Computed values

| crystal | space group | functional | remark | result | experiment |
|---|---|---|---|---|---|
| Si0.73Ba0.21Y0.06OxNy glass (N/(N+O) = 0.6) | - | r²SCAN+rVV10 | a learned potential made the glass | phonon entropy Sph (T = 300 K) 1.88 k_B per atom; vibrational zero-point energy 94.5 meV atom⁻¹ | - |
| A15 niobium stannide (Nb3Sn) | Pm-3n, #223 | PBEsol+DMFT | - | electronic specific-heat coefficient γ 22.188 mJ/(mol K²) | Sommerfeld coefficient 54.8 mJ/(mol K²) (below 22 K, by relaxation calorimetry, on a polycrystal) |
| LuNi2B2C | I4/mmm | r²SCAN with the coupling to phonons | - | electronic specific heat coefficient γ calculated with r2SCAN 17.51 mJ/(mol K²) | Sommerfeld coefficient 19.5 mJ/(mol K²) (single crystal) |
| orthorhombic aluminum oxide chloride (AlOCl) | Pmmn, #59 | r²SCAN+rVV10 | - | constant-volume heat capacity (Cv, 50 K) 6.3 J/(mol K); constant-volume heat capacity (Cv, 100 K) 20.4 J/(mol K); constant-volume heat capacity (Cv, 200 K) 43.5 J/(mol K); constant-volume heat capacity (Cv, 298 K) 56.1 J/(mol K); constant-volume heat capacity (Cv, 600 K) 69.0 J/(mol K); constant-volume heat capacity (Cv, 1000 K) 72.6 J/(mol K) | AlOCl (phase not stated): heat capacity 13.6 cal/(mol K) (298 K) |
| CoSn2 | I4/mcm | PBEsol+DMFT | - | electronic specific-heat coefficient γ 5.004 mJ/(mol K²) | - |
| Ta4GeC2Sb | P-6m2 | r²SCAN | - | energy above the convex hull 104 meV atom⁻¹; crystal binding energy relative to isolated atoms 7.12 eV per atom; electronic DOS g(EF) 0.42 per eV per atom; γ_band 7.92 mJ/(mol K²); ρ 13.08 g/cc; formation energy per atom including spin-orbit coupling -0.431 eV per atom | - |
| Cr(SO4)2Cl | C2/m | r²SCAN+U+rVV10 | - | energy above the convex hull 144 meV atom⁻¹; electronic DOS g(EF) 0.36 per eV per atom; γ_band 10.3 mJ/(mol K²); ρ 2.89 g/cc | - |
| tetragonal iron aluminum boride Fe4Al3B2 | P4/mmm, #123 | r²SCAN | - | energy above the convex hull 41 meV atom⁻¹; crystal binding energy relative to isolated atoms 4.89 eV per atom; electronic DOS g(EF) 0.30 per eV per atom; γ_band 6.39 mJ/(mol K²); ρ 5.98 g/cc | - |
| Y2MgZn2 | Cmmm | r²SCAN | - | energy above the convex hull 30 meV atom⁻¹; crystal binding energy relative to isolated atoms 2.89 eV per atom; electronic DOS g(EF) 0.91 per eV per atom; γ_band 10.70 mJ/(mol K²); ρ 4.76 g/cc | - |
| wurtzite GaN | P63mc | PET-OMAD-S (machine-learned potential) | - | wavenumber of the lowest-lying optical phonon at the Brillouin zone centre (negative if imaginary) 132.6 cm⁻¹; orientation-averaged linear thermal expansion coefficient αL(300 K) 4.415 10⁻⁶/K; linear thermal expansion coefficient perpendicular to the c axis at 300 K 3.828 10⁻⁶/K; linear thermal expansivity along c at 300 K 5.590 10⁻⁶/K; thermodynamic Grüneisen parameter γth at 300 K 0.918; constant-pressure heat capacity (Cp) at 300 K 35.98 J/(mol K) | linear thermal expansion coefficient 5.59 10⁻⁶/K (hexagonal), linear thermal expansion coefficient 5.6 10⁻⁶/K (wurtzite, in the basal plane), linear thermal expansion coefficient 3.2 10⁻⁶/K (hexagonal, along c), heat capacity 35.16 J/(mol K) (300 K, handbook value) |
| tetragonal ordered Hf0.25Zr0.75O2 | I-42m, #121 | r²SCAN | - | vibrational entropy at 50 K 3.6 J/(mol K); vibrational entropy at 100 K 14.1 J/(mol K); vibrational entropy at 200 K 37.2 J/(mol K); vibrational entropy at 298 K 57.3 J/(mol K); vibrational entropy at 600 K 102.0 J/(mol K); vibrational entropy at 1000 K 138.3 J/(mol K) | - |
| monoclinic Sc3PTe2 | C2/m, #12 | r²SCAN | - | energy above the convex hull 36 meV atom⁻¹; crystal binding energy relative to isolated atoms 4.82 eV per atom; electronic DOS g(EF) 0.58 per eV per atom; γ_band 8.16 mJ/(mol K²); ρ 5.03 g/cc; formation energy per atom including spin-orbit coupling -1.482 eV per atom | - |